r2SCAN meta-GGA predicts that Pb3MgS4 in P4/mmm has a volume of 24.8 Å³ per atom. r2SCAN+rVV10 gives Sc3InSe6 (scandium indium selenide) in P2, #3 a volume of 24.4 Å³ per atom. r2SCAN meta-GGA gives calcium carbide-III a volume of 16.2 Å³ per atom. In experiments on CaC2 (P-1), the volume is 16.32 Å³/atom (diffraction). vdW-DF3-opt2 predicts that V3C2 in R-3c has a volume of 10.1 Å³ per atom. r2SCAN+U gives ScMo2O6 (scandium molybdenum oxide) in P21, #4 a volume of 11.6 Å³ per atom. WC gives Li2SrNb2O7 (lithium strontium niobium oxide) in I4/mmm, #139 a volume of 11.8 Å³ per atom. When Li2SrNb2O7 (I4/mmm) is measured, the volume is 11.76 Å³/atom (diffraction). r2SCAN meta-GGA predicts that La12Cu6O25 (lanthanum copper oxide) in C2, #5 has a volume of 13.3 Å³ per atom. r2SCAN meta-GGA predicts that Y6Au5 intermetallic in Immm, #71 has a volume of 24.7 Å³ per atom. OFR2 gives ZrAl2Ga intermetallic in I4/mmm, #139 a volume of 17.2 Å³ per atom. r2SCAN+rVV10 predicts that C12H12CoN4O4 in C2/c, #15 has a volume of 9.6 Å³ per atom. PET-OMat-S (machine-learned potential) gives barium selenide (BaSe) in P63/mmc, #194 a volume of 37.0 Å³ per atom. Experimentally, BaSe (Fm-3m) has a volume of 35.94 Å³/atom (diffraction). r2SCAN+rVV10 predicts that Al2TiS4 in P31m has a volume of 19.8 Å³ per atom.